{"formula": "BaCaBiAsO6", "sg": "R3", "case": "on the lattice of BaCaBiSbO6", "xc": "DFT-PBEsol", "static dielectric constant": 56.0}
{"formula": "BaTiGeO₅", "sg": "C2/c", "xc": "DFT (r2SCAN)", "formation energy [eV/atom]": -2.80}
{"formula": "LuNi₂Ge₂", "sg": "I4/mmm", "xc": "hybrid DFT (HSE06)", "volume [Å³/atom]": 15.6}
{"formula": "diamond-cubic Ge", "sg": "Fd3̄m", "case": "Li_Ge defect, with 3.12% lithium", "xc": "DFT (r2SCAN)", "lattice constant a [Å]": 5.683, "mean distance from the doped site to its 4 nearest neighbours [Å]": 2.462, "change in volume per atom [%]": 0.428}
{"formula": "Pr2USe5", "sg": "Pnma", "xc": "r2SCAN+rVV10", "electron mass (along b) [m_e]": 0.95, "electron mass (along a) [m_e]": 1.5, "electron mass (along c) [m_e]": 2.1}
{"formula": "CuGaSiSe₄", "sg": "I4̄", "case": "neutral Liᵢ defect, 35-site supercell", "xc": "hybrid DFT (HSE06)", "computed widest gap near the Fermi level [eV]": 2.501, "computed gap between filled and empty levels [eV]": 0.000}
{"formula": "CsGa₇", "sg": "R3̄m", "case": "electrons in the conduction band", "xc": "r2SCAN + spin-orbit coupling", "remark": "The undoped crystal's own electrons and holes change the coefficient by 10 μV/K or more up to 10²¹ per cm³ at 300 K, up to 10²¹ at 600 K and up to 10²¹ at 900 K, and the second set's often at heavier doping and lower temperature too. Those values hang on the overlap, and on giving electrons and holes the same relaxation time. r2SCAN can close a real gap. HSE06 gives these bands no gap", "highest power factor over relaxation time (300 K) [×10¹⁰ W/(m K² s)]": 10, "highest power factor over relaxation time (600 K) [×10¹⁰ W/(m K² s)]": 22, "highest power factor over relaxation time (900 K) [×10¹⁰ W/(m K² s)]": 30}
{"formula": "Ba₂IrN₂", "sg": "I4/mmm", "xc": "DFT (r2SCAN)", "states at the Fermi level per eV per atom of its element (Ba 5d)": 0.52, "states at the Fermi level per eV per atom of its element (Ir 5d)": 0.97, "states at the Fermi level per eV per atom of its element (N 2p)": 0.40}
{"formula": "Zr₃ZnO", "sg": "Cmcm", "xc": "DFT (r2SCAN)", "formation energy [eV/atom]": -1.33}
{"formula": "AgZn₂GaO₄", "sg": "I4̄2m", "case": "Al_Zn defect, reservoirs: phases into which the host would decompose", "xc": "r2SCAN with HSE06 band edges", "remark": "further charges may be stable", "formation energy with Fermi level at valence band top (charge 0) [eV]": 1.24}
{"formula": "Sr2SiO3Cl2", "sg": "I4/m", "case": "(100) surface, ending in half a plane of Sr4O4Cl2 over Si", "xc": "DFT (r2SCAN)", "surface energy [J/m2]": 0.67}
{"formula": "HfFeIrSn", "sg": "F4̄3m", "xc": "DFT (r2SCAN)", "electrons per atom (filled shells, Sn 5s)": 1.3, "band centre from the Fermi level (filled shells, Sn 5s) [eV]": -8.99, "electrons per atom (filled shells, Sn 5p)": 3.0, "band centre from the Fermi level (filled shells, Sn 5p) [eV]": -4.27}
{"formula": "CaTi2O4-type MgCr₂O₄", "xc": "rev-vdW-DF2", "lattice constant a [Å]": 2.808, "lattice constant b [Å]": 9.561, "lattice constant c [Å]": 9.718, "experiment": "a = 2.851, b = 9.489, c = 9.679 Å (powder, X-ray diffraction, on the paper's own axes)"}
{"formula": "La2YRhO6", "sg": "P21/c", "case": "interstitial H", "xc": "r2SCAN with HSE06 band edges", "remark": "further charges may be stable", "zero phonon line (hole capture at charge -1) [eV]": 2.21, "relaxation energy (hole capture at charge -1) [eV]": 1.42, "emission peak if radiative (hole capture at charge -1) [eV]": 0.79, "emission width at 300 K (hole capture at charge -1) [eV]": 0.70}
{"formula": "YInN", "sg": "P3m1", "case": "superlattice, 2/2 stacking", "xc": "PET-OMat-S (machine-learned potential)", "formation energy [eV/atom]": -0.60}
{"formula": "Ba₂InSnO₆", "sg": "Fm3̄m", "xc": "DFT (r2SCAN)", "volume [Å³/atom]": 14.8}